Computed values

r²SCAN+rVV10 gives Y5PtSb2 in Pnma a shear modulus of 38.3 GPa, a Young's modulus of 96.9 GPa, a Poisson ratio of 0.27, a density of 6.77 g/cm³, a hydrostatic bulk modulus of 68.2 GPa and a universal anisotropy index of 0.40.
DFT-r2SCAN predicts that LiAgCdSnSe4 in I-4 has a shear modulus of 13 GPa and a Young's modulus of 35 GPa.
DFT-r2SCAN predicts that Ca2SnS3 in P-3m1 has a shear modulus of 37.5 GPa, a Young's modulus of 93.2 GPa, a Poisson ratio of 0.24, a density of 3.42 g/cm³, a hydrostatic bulk modulus of 60.3 GPa and a universal anisotropy index of 0.60.
DFT-r2SCAN gives Cs2Te2 in Pbam a shear modulus of 8 GPa and a Young's modulus of 20 GPa.
DFT-r2SCAN gives ScRh6Si4 in P-6m2 a shear modulus of 93.0 GPa, a Young's modulus of 245 GPa, a Poisson ratio of 0.32, a density of 8.31 g/cm³, a hydrostatic bulk modulus of 225 GPa and a universal anisotropy index of 0.21.
DFT-r2SCAN predicts that Mg2ZnSe2S in Cmc21 has a shear modulus of 21 GPa and a Young's modulus of 57 GPa.
DFT-r2SCAN gives La2PtSn3 in Cm a shear modulus of 28.1 GPa, a Young's modulus of 74.8 GPa, a Poisson ratio of 0.33, a density of 8.62 g/cm³, a hydrostatic bulk modulus of 72.9 GPa and a universal anisotropy index of 1.0.
In experiments on YbH2 (Pnma), the bulk modulus is 40.2 GPa (powder, compression in methanol-ethanol). In experiments on YbH2 (orthorhombic, Pnma), the density is 8.09 g/cm³. DFT-r2SCAN gives YbH2 in Fm-3m a shear modulus of 46.7 GPa, a Young's modulus of 110 GPa, a Poisson ratio of 0.18, a density of 8.19 g/cm³, a hydrostatic bulk modulus of 57.3 GPa and a universal anisotropy index of 0.06.